## Cs2SnCl5I (I4mm, #107)
PET-MAD-S 1.6+D3(BJ) (machine-learned potential) results
lowest q = 0 optical phonon frequency ν_opt (minus sign if imaginary): 35.52 cm-1

## ε-Ti2N (P42/mnm), -3% biaxial strain in the (110) plane, other dimensions held
r2SCAN meta-GGA results
lowest q = 0 optical phonon frequency ν_opt (minus sign if imaginary): 53.71 cm-1

## LiScSn2O6 (R3, #146), +2.4% [0001] uniaxial strain
rigid-ion Morse (force field) results
lowest q = 0 optical phonon frequency ν_opt (minus sign if imaginary): 161.1 cm-1

## MnGa (Cmcm)
PET-OMat-S (machine-learned potential) results
lowest q = 0 optical phonon frequency ν_opt (minus sign if imaginary): 50.37 cm-1

## ScZn2BiO6 (R3)
DFT (PBEsol) results
lowest q = 0 optical phonon frequency ν_opt (minus sign if imaginary): 99.61 cm-1

## β-Li3PO4, -1% [100] uniaxial strain
DFT (PBEsol) results
lowest q = 0 optical phonon frequency ν_opt (minus sign if imaginary): 154.5 cm-1
ε∞ (isotropic average): 2.576
long-wavelength refractive index n∞ averaged over polarisation directions: 1.605
expt.: unstrained Li3PO4 (Pmn21): refractive index = 1.558 (at 589 nm, middle principal value, optical mineralogy)

## Al2Ga2P3As (P3m1, #156)
MACE-MPA-0 (machine-learned potential) results
lowest q = 0 optical phonon frequency ν_opt (minus sign if imaginary): 65.73 cm-1

## AuAlTi2O6 (P4/mmm, #123)
DFT (PBEsol) results
lowest q = 0 optical phonon frequency ν_opt (minus sign if imaginary): -354.9 cm-1

## ordered Mg0.25Zn0.75Te (R3m, #160)
HSE06 hybrid DFT results
lowest q = 0 optical phonon frequency ν_opt (minus sign if imaginary): 32.20 cm-1

## FeRh2Al3 (P4/mmm, #123)
MACE-MPA-0 (machine-learned potential) results
lowest q = 0 optical phonon frequency ν_opt (minus sign if imaginary): 114.8 cm-1

## In2SrF4 (I4/mmm)
rVV10 results
lowest q = 0 optical phonon frequency ν_opt (minus sign if imaginary): 56.96 cm-1

## MgSc2SiO6 (P-6m2, #187)
SevenNet-0 (machine-learned potential) results
lowest q = 0 optical phonon frequency ν_opt (minus sign if imaginary): -127.5 cm-1

## Zr4CN3 (R-3m, #166), [0001], [1-100] shear strain component = +4.5%
DFT (PBEsol) results
lowest q = 0 optical phonon frequency ν_opt (minus sign if imaginary): 116.0 cm-1

## CsNaZn2Sb2 (P-3m1, #164)
SevenNet-l3i5 (machine-learned potential) results
lowest q = 0 optical phonon frequency ν_opt (minus sign if imaginary): 33.63 cm-1

## Li2TeI6 (P-31m, #162)
rVV10 results
lowest q = 0 optical phonon frequency ν_opt (minus sign if imaginary): 46.77 cm-1

## Sc3C2 (R-3m)
DFT (PBEsol) results
lowest q = 0 optical phonon frequency ν_opt (minus sign if imaginary): 128.2 cm-1